{"compound": "Y2Be2SiO7", "space_group": "P21", "method": "an estimate of Ce³⁺'s light (r²SCAN+U ΔSCF and a learned potential's force constants, scaled to measurement)", "estimated photon energy of 5d → 4f emission from trivalent cerium [eV]": 2.91}
{"compound": "double perovskite Sr2InTaO6", "system": "nitrogen-for-oxygen substitution (N_O), on the 4e position, fractional coordinates 0.26, 0.71, 0.04", "method": "r²SCAN with HSE06 band edges", "unpaired-electron count n_unp at a net charge of +3": 0.00, "unpaired-electron count n_unp at a net charge of +2": 1, "unpaired-electron count n_unp at a net charge of 0": 1, "unpaired-electron count n_unp at a net charge of -1": 0.00}
{"compound": "Ag2InGaS4 (silver indium gallium sulfide)", "space_group": "I-4, tetragonal", "system": "gap: HSE06, wavelength: 248, thickness: 500", "method": "DFT (r2SCAN)", "theoretical Kane energy at the minimum direct band gap [eV]": 1.87}
{"compound": "TiAuSi2 (titanium gold silicide)", "space_group": "Cmcm, orthorhombic", "method": "DFT (r2SCAN)", "ε2^inter(3 eV)": 15, "ε2^inter(5 eV)": 10}
{"compound": "Zr48Si15As", "space_group": "P1", "method": "DFT (r2SCAN)", "magnetic moment per atom [μB/atom]": 0.0}
{"compound": "Cd3BeSe4", "space_group": "P-43m", "system": "Al on Be's site, in the growth that favours it most", "method": "r²SCAN+rVV10 with HSE06 band edges", "defect formation energy of the +1 charge state for EF at the valence band edge [eV]": -1.72, "defect formation energy of the 0 charge state for EF at the valence band edge [eV]": 0.38}
{"compound": "CuAu(101)/Ta2C(01−11)", "method": "r²SCAN+rVV10", "work of separation W_sep [J/m²]": 2.99, "work of adhesion (capped at twice the metal surface energy) [J/m²]": 2.81, "equilibrium contact angle [deg]": 0, "interfacial separation [angstrom]": 2.10}
{"compound": "Li2ScMgPbBi", "space_group": "R3m", "method": "hybrid DFT (HSE06)", "volume per atom [Å³ per atom]": 26}